{"formula": "Pb₂SnCl₆", "sg": "P4₂/mnm", "xc": "r2SCAN+rVV10", "hole mass (in the ab plane) [m_e]": 1.7, "hole mass (along c) [m_e]": 3.1}
{"formula": "ZrRu/BeTe(110) metal-semiconductor junction", "xc": "r2SCAN with HSE06 band edges", "remark": "this method failed its lab check", "electron barrier [eV]": 1.33, "hole barrier [eV]": 1.07}
{"formula": "SrAg₅(0001) [P6/mmm] grown on NiSi₃P₄(101) [I4̄2m]", "xc": "r2SCAN+rVV10", "remark": "this method failed a lab check: work of separation", "work of separation [J/m²]": 1.76}
{"formula": "TiIr₂", "sg": "C2/m", "xc": "r²SCAN", "elastic constant (C46) [GPa]": 22.3}
{"formula": "monoclinic hafnia", "case": "defect pair of nitrogen incorporated on the oxygen sublattice and strontium incorporated on the hafnium sublattice", "xc": "HSE06", "remark": "the host may rearrange around N_O–Sr_Hf(+4); N_O–Sr_Hf(+4) may not be converged; shallow levels aren't counted", "highest stable charge [e]": 4}
{"formula": "layered perovskite Sr2RuO4", "sg": "I4/mmm", "xc": "r2SCAN+rVV10", "longitudinal speed of sound [km/s]": 6.53, "transverse speed of sound [km/s]": 3.63, "Debye temperature [K]": 501, "lab value": "Debye temperature = 465 K (300 K, from elastic constants by resonant ultrasound spectroscopy)"}
{"formula": "In₂Ge₃N₄", "sg": "C2/m", "case": "spin polarisation off", "xc": "r²SCAN", "energy of formation [eV per atom]": -0.1}
{"formula": "Y₃Mg₃RhCu₂", "sg": "P6̄2m", "xc": "r²SCAN", "bulk modulus [GPa]": 68}